Computed values

* IrCu, (110) film, about 8 Å thick ({110} on the underlying tetragonal axes), with Ru for the outermost Cu: BEEF-vdW vacuum work function 5.6 eV
* Ga₇BN₈ (space group Cm), N-on-B antisite defect (N(B)): r2SCAN with HSE06 band edges double acceptor level (-2/-1) above E_v 3.06 eV, double acceptor level (-2/-1) below E_c 0.33 eV
* 3R-MoSe₂ (space group R3m): r2SCAN+rVV10 band gap pressure coefficient -95.6 meV/GPa, calculated dE_g/d ln V 3.55 eV, calculated direct band gap deformation potential ∂E_g,dir/∂ln V -0.89 eV, modulus of hydrostatic compression 37.1 GPa; vs experimental value: MoSe2 (2H, P63/mmc): bulk modulus 45.7 GPa (high-pressure X-ray diffraction)
* Gd3YO6 (space group R-3), at 300 K: r²SCAN wavenumber below which vibrational modes carry 50% of the heat current 51 cm⁻¹, wavenumber below which vibrational modes carry 90% of the heat current 110 cm⁻¹
* Mg(0001) on TaN-ended Ta2N(−12−11) (ε-Fe2N structure): r2SCAN+rVV10 ideal work of separation 2.49 J/m², adhesion work (no more than twice the surface energy of the metal) 1.33 J/m², θ_c 0 degrees, interface distance d_int 2.21 Å
* La₂MnZrS₆ (space group P2₁/c), neutral vacancy on the Mn sublattice (V(Mn)), Mn-rich: r²SCAN formation energy before geometry optimization 3.79 eV, change in net magnetic moment 5 μB
* TiNb₂Se₄S₂ (space group R3m): r2SCAN+rVV10 site-resolved magnetic moment (Ti) -0.05 μB
* MnPaO5 (space group C2/c): r²SCAN Mn 3d partial density of states at the Fermi level per eV per Mn atom 0.66, Pa 6d partial density of states at the Fermi level per eV per Pa atom 0.018, Pa 5f partial density of states at the Fermi level per eV per Pa atom 0.11, O 2p partial density of states at the Fermi level per eV per O atom 0.56
* Cs₂PbCuF₆ (space group Fm3̄m): r²SCAN E_f -2.5 eV per atom
* Cu2CdO4 (space group I41/a): PBEsol V/N 11 Å3/atom
* ScB₂/Si (001) interface: r2SCAN with HSE06 band edges (remark: this method failed its lab check) n-type SBH 0.23 eV, p-type SBH 0.89 eV
* La3Sb (space group Pm-3m): r2SCAN+rVV10 DOS at the Fermi level (SOC included) 1.11 per eV per atom
* ordered Hf₀.₅Ti₁.₅Al (space group P3̄m1): r²SCAN reflectivity (450 nm) 53 %, reflectivity (550 nm) 53 %, reflectivity (633 nm) 52 %, reflectivity (650 nm) 52 %
* Ce₂SbS₅Br (space group P2₁/c): r²SCAN energy offset ΔE to the next same-spin valence band 0.00 eV, energy distance to the opposite-spin VBM 1.13 eV
* Y₃Au₃Bi₄ (space group I4̄3d), vacancy on the Bi sublattice (V(Bi)), in the growth that favours it most: r2SCAN+rVV10 with HSE06 band edges formation energy ΔE_f with the Fermi level at the center of the bandgap 2.16 eV
* WReS₄ (space group P1̄), sheet, 2 layers: rev-vdW-DF2 conduction band minimum below the vacuum level 5.8 eV
* amorphous Sn–Ga–O (27.6 at.% Sn, 6.9 at.% Ga and 65.5 at.% O): r2SCAN+rVV10 (remark: a learned potential made the glass; this method failed its lab check; its conductivities tend to be low) harmonic (Allen-Feldman) thermal conductivity at 100 K 0.444 W m-1 K-1, harmonic (Allen-Feldman) thermal conductivity at 150 K 0.603 W m-1 K-1, harmonic (Allen-Feldman) thermal conductivity at 200 K 0.715 W m-1 K-1, harmonic (Allen-Feldman) thermal conductivity at 250 K 0.794 W m-1 K-1, harmonic (Allen-Feldman) thermal conductivity at 400 K 0.920 W m-1 K-1, harmonic (Allen-Feldman) thermal conductivity at 500 K 0.958 W m-1 K-1
* CaAg4F6 (space group P1), holes: HSE06 + spin-orbit coupling (remark: The holes are so heavy that they may hop rather than move in bands, which the calculation assumes) absolute Seebeck coefficient S(T = 900 K) at doping level N = 1e+18 cm⁻³ 843 μV/K, absolute Seebeck coefficient S(T = 900 K) at doping level N = 1e+19 cm⁻³ 645 μV/K, absolute Seebeck coefficient S(T = 900 K) at doping level N = 1e+20 cm⁻³ 446 μV/K, absolute Seebeck coefficient S(T = 900 K) at doping level N = 1e+21 cm⁻³ 247 μV/K
* ScTiSi2 (space group Amm2): r²SCAN density of electronic states at ε_F 0.43 per eV per atom
* MgBe3H4F4 (space group C2): PBEsol mean electronic dielectric constant ε_∞ 2.099, isotropically averaged refractive index n(λ → ∞) 1.449
* CuInSe₂ (101) (I4̄2d) with a K₃AuO (110) (Pm3̄m) overlayer: r2SCAN+rVV10 ideal work of separation 0.376 J/m², shortest distance across the interface 3.24 Å, interface dipole potential -2.82 eV
* Cd₃(BO₃)(PO₄) (space group Pna2₁): r²SCAN distance to the convex hull 0.0 meV/atom, cohesive energy per atom 4.72 eV per atom, mass per unit volume 5.45 g/cm³
* Na₂PuBr₅ (space group Cmcm): r2SCAN+U magnetization 0.20 T
* SrAlB₂O₆ (space group R3̄): r²SCAN V/N 11 Å3/atom
* YNi₂Ga₂ (space group I4/mmm): r²SCAN average Bader charge of Y 1.74 e, average Bader charge of Ni -0.52 e, average Bader charge of Ga -0.35 e
* UVI6 (space group C2/m): r2SCAN+U+rVV10 V/N 40 Å3/atom
* Mn3Se2S2 (space group P-1): r²SCAN magnetization M 0.0 μB/atom
* Ba₂Ag (space group Pnma): r²SCAN NN Ba–Ag separation 3.43 Å
* Ag₂MgSiS₄ (space group I4̄), vacancy on the Si sublattice (V(Si)): r2SCAN with HSE06 band edges (remark: further charges may be stable) no. of unpaired e⁻ (charge +2) 0.00, no. of unpaired e⁻ (charge +1) 1, no. of unpaired e⁻ (charge 0) 0.00, no. of unpaired e⁻ (charge -2) 0.00, no. of unpaired e⁻ (charge -3) 1, no. of unpaired e⁻ (charge -4) 0.00
* SrRh₄As₂ (space group P4₂/mnm): r²SCAN arsenic electric field gradient (V_zz) -2.93 ×10²¹ V/m², arsenic electric field gradient (EFG) asymmetry parameter 0.17, magnitude of e²qQ/h at the As site 22.0 MHz, highest zero-field quadrupole resonance frequency of the As nuclei 11.1 MHz
* La3Au4Al2 (space group C2/m), (20-1) surface, ending in La over Au: r²SCAN direction-averaged surface stress (tensile positive) -0.4 N/m
* Li₂FePuO₆ (space group R3): r2SCAN+U electron band mass 2.70 m₀